First-principles data

formula, space group, case, functional, remark, result, measured
VRh3/AlGaN2(10-10) stack, -, -, r²SCAN, -, interface energy E_int 2.04 J/m², -
Tl2In2CrCl6, "C2/m, monoclinic", -, r2SCAN+U+rVV10, -, highest spin moment in any atom-centred sphere 3.45 μ_B, -
RuO2(101) on top of Be(10-10), -, -, r2SCAN+rVV10, -, work of separation W_sep 3.65 J/m²; minimum atom–atom distance between film and substrate 1.54 Å; contact potential difference 0.796 eV, -
Ni4PdAu, "F-43m, cubic", -, r²SCAN, -, Fermi-level DOS including spin-orbit effects 0.89 per eV per atom, -
ScGaO3, "P63/mmc, hexagonal", -, r²SCAN, -, cell volume per atom 11.0 Å³/atom, -
A15 Nb3Pb, Pm-3n, -, "BEEF-vdW, with its ensemble's spread", -, formation enthalpy 0.16 eV per atom, formation enthalpy -41.6 kJ/mol (high-temperature direct synthesis calorimetry)
YB4, P4/mbm, (221) surface, r²SCAN, -, surface energy σ 1.98 J/m², -
FeSeCl7, P1, -, r2SCAN+U+rVV10, -, effective mass of electrons 12.00 m₀, -
Sr2TmTaO6, "P21/c, monoclinic", -, r²SCAN, -, Sr-site V_zz -4.52 ×10²¹ V/m²; quadrupole asymmetry parameter for strontium 0.42; magnitude of the Sr quadrupole coupling constant 33.3 MHz; highest NQR transition frequency for Sr 5.48 MHz; Ta-site V_zz 2.98 ×10²¹ V/m²; quadrupole asymmetry parameter for tantalum 0.68, -
NbNiGa, "P63/mmc, hexagonal", -, r²SCAN, -, first-neighbor distance r(Ni–Ga) 2.43 Å; shortest Nb–Nb bond length 2.78 Å, -
TmCu4Al8, "I4/mmm, tetragonal", -, r²SCAN, -, average volume of thulium atoms by Bader partitioning 16.0 Å³; average volume of copper atoms by Bader partitioning 18.5 Å³; average volume of aluminum atoms by Bader partitioning 12.9 Å³, -
BaMnPtO6, P312, "neutral Ba vacancy, 54-atom cell", GGA-PBEsol, "doubtful: the moment doesn't fit the electron count, so bands are partly filled on this k-mesh", total spin magnetic moment of the cell 4.746 μ_B; largest single-site spin moment (m_max) 1.448 μ_B, -
Ge2OF2, "C2/m, monoclinic", -, GW (G₀W₀@r2SCAN), -, "computed smallest direct band-gap energy E_g,dir 5.57 eV; quasiparticle residue at the top of the valence band 0.79; quasi-particle pole strength at the conduction band bottom 0.82; computed E_g^SOC 5.37 eV; computed lowest direct energy gap with spin–orbit effects 5.57 eV", -
Ni2Ge on Si(001), -, -, r2SCAN with HSE06 band edges, -, n-type Schottky barrier 0.53 eV; p-type Schottky barrier 0.59 eV, -
ScCd2Sn, "P4/mmm, tetragonal", -, r²SCAN, -, average partial charge on scandium by Bader partitioning 1.42 e; average partial charge on cadmium by Bader partitioning -0.29 e; average partial charge on tin by Bader partitioning -0.83 e, -
Pd6AgAu, "P4/mmm, tetragonal", -, r²SCAN, -, total magnetic moment per atom 0.12 μB/atom, -
CaSn2As2, R-3m, -, HSE, -, computed E_g^SOC 0.00 eV, -
Lu2TiO5, "Pnma, orthorhombic", -, r2SCAN shifted to the HSE06 gap, -, "refractive index n_a at 589 nm 2.04; index of refraction for b-polarized light (589 nm) 2.02; n (E ∥ c, λ = 589 nm) 2.05", -
LaRh2O6, "P-31m, trigonal", -, HSE, -, computed E_gap 0.53 eV, -
RbK(BH4)2, "R-3m, rhombohedral", -, r²SCAN, -, Rb root mean square displacement (1D RMSD) at 0 K 0.057 Å; K root mean square displacement (1D RMSD) at 0 K 0.068 Å; B root mean square displacement (1D RMSD) at 0 K 0.085 Å; H root mean square displacement (1D RMSD) at 0 K 0.161 Å, -
La2FeMoO6, "P21/c, monoclinic", -, r2SCAN+U, -, crystal density 6.79 g cm⁻³; decomposition energy ΔE_d (compound minus competing phases) 8 meV atom⁻¹, -
Sr2Pd8P, "Amm2, orthorhombic", -, r²SCAN, -, first-neighbor distance r(Pd–P) 2.26 Å; shortest Pd–Pd bond length 2.66 Å; first-neighbor distance r(Sr–Pd) 3.05 Å, -
NiAu2GaO4, P-3m1, -, r2SCAN+U, -, DOS at E_F 0.33 per eV per atom, -
CsAuTeSe2, "C2/c, monoclinic", -, DD-r2SCANH, -, computed E_gap 2.16 eV, -